| compound | space group | system | functional | remark | result | measured |
|---|---|---|---|---|---|---|
| rutile GeO2 | P4_2/mnm, #136 | - | rigid-ion Morse (force field) | - | V/N 9 Å³ per atom | volume = 9.26 Å³/atom (diffraction) |
| HoBiO3 | R3c | - | r²SCAN | - | aa component of the lattice thermal conductivity tensor at 300 K (BTE with r2SCAN force constants) 3.47 W m⁻¹ K⁻¹; r2SCAN lattice thermal conductivity κL in the b direction at 300 K from the phonon Boltzmann equation 3.47 W m⁻¹ K⁻¹; κph ∥ c (300 K, BTE, r2SCAN) 3.27 W m⁻¹ K⁻¹; thermal-conductivity-weighted median phonon mean free path at 300 K from r2SCAN BTE calculations 32.5 nm; directionally averaged lattice thermal conductivity κl at 300 K for a monoisotopic composition (Peierls–Boltzmann equation, r2SCAN) 3.40 W m⁻¹ K⁻¹; r2SCAN BTE 4ph share of heat-carrying phonon scattering at T = 300 K 11.3 % | - |
| hexagonal Ti2MoFe6 | P-62m, #189 | - | r²SCAN | - | net magnetic moment μ 1.4 μB/atom | - |
| monoclinic YScSe3 | C2/m, #12 | Mg atom occupying a Sc lattice site, Wyckoff position 2d (0, 0.5, 0.5), growth conditions most favorable for the defect | r2SCAN+rVV10 with HSE06 band edges | - | defect formation energy E^f for a mid-gap Fermi level 0.21 eV | - |
| tetragonal Ba4TiSb4 | P4_2/nmc, #137 | Ta atom occupying a Ti lattice site, at the defect's most favorable μ limit | r2SCAN+rVV10 with HSE06 band edges | further charges may be stable | defect formation energy E^f for a mid-gap Fermi level 0.81 eV | - |
| orthorhombic AlZr6N4 | Cmcm, #63 | - | r²SCAN | - | energy width of the hyperbolic regime 0.00 eV; C* (CIE L*C*h) 4; lightness in CIE L*a*b* colour space 76; a* 4; colour coordinate b* 1; lowest plasma energy Ep over electric-field directions 2.31 eV | - |
| Ba4Pd2Au | I-42d | - | r²SCAN | - | DOS at EF with SOC 0.60 per eV per atom | - |
| hexagonal Ba3Ru(CN)3 | P6_3/m, #176 | - | r²SCAN | - | shortest C–N distance 1.23 Å; shortest Ru–C distance 1.90 Å; shortest Ba–N distance 2.74 Å | - |
| tetragonal Ti3Fe2Zn | P4/mmm, #123 | - | r2SCAN+rVV10 | - | formation energy from the elements -0.2 eV/atom | - |
| Sc5Ga2Te | Fmmm | Zn substituting for Ga, 1 in 8 | SevenNet-0 (machine-learned potential) | - | ΔE_sub 0.7 eV | - |
| tetragonal Mn4Pd3Pt | I4/mmm, #139 | - | r²SCAN | - | density ρ 10.38 g/cm^3; energy relative to competing phases -4 meV atom⁻¹; cohesive energy 4.47 eV/atom; DOS at EF 0.10 per eV per atom | - |
| rhombohedral HgGa4As4S | R3m, #160 | - | r2SCAN + spin-orbit coupling | The undoped crystal's own electrons and holes change the coefficient by 10 μV/K or more up to 10¹⁸ per cm³ at 900 K, and the second set's often at heavier doping and lower temperature too. Those values hang on the gap, and on giving electrons and holes the same relaxation time. r2SCAN usually makes a gap too narrow. HSE06 gives these bands a gap of 1.01 eV | ni at 300 K 1.3e+13 cm^-3; ni at 600 K 1.6e+16 cm^-3; ni at 900 K 2.5e+17 cm^-3 | - |
| triclinic KLiSb2Cl8 | P-1, #2 | - | r2SCAN+rVV10 | - | occupation n_3p per K atom 6.0; VBM-referenced center of mass of the occupied K 3p partial DOS -11.73 eV; occupation n_5s per Sb atom 1.9; VBM-referenced center of mass of the occupied Sb 5s partial DOS -7.11 eV; occupation n_5p per Sb atom 2.0; occupation n_3p per Cl atom 5.5 | - |
| V2NiPd | P4/mmm | - | r²SCAN | - | wavelength of the reflectance dip 540 nm; reflectivity at the dip wavelength 57 % | - |
| triclinic SrAg(SO4)2 | P-1, #2 | - | r²SCAN | - | energy above the ground-state hull 36 meV atom⁻¹; cohesive energy 4.46 eV/atom; density ρ 4.24 g/cm^3 | - |
| CaY2Ni9 | R-3m | - | r2SCAN + spin-orbit coupling | - | spin magnetization μ₀M 0.16 T | - |
| monoclinic Rb2La2CeO6 | C2/m, #12 | - | r²SCAN | - | formation energy from the elements -3.0 eV/atom | - |
| tetragonal ScCr2Ga4 | I4/mmm, #139 | - | r²SCAN | - | modulus of elasticity in shear 61.8 GPa; modulus of elasticity 151 GPa; ν 0.22; density ρ 6.42 g/cm^3; B 89.1 GPa; universal anisotropic index 0.22 | - |
| orthorhombic KO(110) with a cubic GaAs(110) overlayer | - | - | r2SCAN+rVV10 with HSE06 band edges | - | Ev(GaAs) - Ev(KO) 0.24 eV; Ec(GaAs) - Ec(KO) -2.69 eV | - |
| Ag6GeF12 | R-3 | - | r²SCAN | - | theoretical energy band gap 0.0 eV | - |
| USe2Br | Cmcm | - | r2SCAN+rVV10 | - | centroid of the occupied Br 4p PDOS (EF = 0) -3.38 eV | - |
| tetragonal Cs2MnBr4 | I4/mmm, #139 | - | GGA-PBEsol | not the ground state; without LO-TO splitting | highest optical phonon frequency at Γ 161 cm^-1 | - |
| tetragonal YbOBr | P4/nmm, #129 | - | r2SCAN+rVV10 | - | modulus of elasticity in shear 29.1 GPa; modulus of elasticity 71.1 GPa; ν 0.22; density ρ 7.65 g/cm^3; B 29.7 GPa; universal anisotropic index 3.5 | density = 7.504 g/cm³ |
| WRh2Co | - | film with its surfaces parallel to the (100) planes, approximately 8 Å in thickness, {0001}-oriented in the parent hexagonal frame, molybdenum in place of the outermost cobalt | GGA-PBEsol | - | net magnetic moment μ 0.1 μB/atom | - |